formula & space group & functional & result & observed \\
\hline
InGa$_2$N$_3$ & Cc, No. 9 & r2SCAN meta-GGA & high-frequency dielectric constant ε$_∞$ (r2SCAN) 6.31 & InGa2N3 (alloy, P63mc): electronic permittivity 5.48 (film, NIR-UV spectroscopic ellipsometry) \\
Ti$_2$CrNiIr$_2$Al$_2$ & P$\bar{4}$m2, No. 115 & r2SCAN + SOC & Ti orbital moment for magnetization along the a axis -0.011 μ_B & - \\
Hf$_4$C$_2$N & C2/m, No. 12 & r2SCAN meta-GGA & crystal density 12.86 g/cm³; signed distance to the hull of all other phases (positive above) 96 meV per atom; cohesive energy per atom 7.69 eV per atom; N(E$_F$) 0.31 per eV per atom & - \\
Tl$_5$NpO$_6$ & C2/m, No. 12 & r2SCAN meta-GGA & atomic volume 19.6 Å³/atom & - \\
Fm-3m LaMg3(111) on P63/mmc MoSe2(0001) & - & r2SCAN+rVV10 & minimum interfacial distance 2.94 Å; interface dipole potential -2.06 eV & - \\
V$_2$Ni$_3$Ru$_3$ & Pmmm, No. 47 & r2SCAN meta-GGA & E$_{form}$ -0.18 eV per atom & - \\
Ta5Sb4 & I4/m & r2SCAN meta-GGA & bulk resistivity times mean free path along the axis where the product is largest 29.5 ×10⁻¹⁶ Ω m² & - \\
LiTlPu$_2$O$_8$ & Cmmm, No. 65 & r2SCAN meta-GGA & atomic volume 13.4 Å³/atom & - \\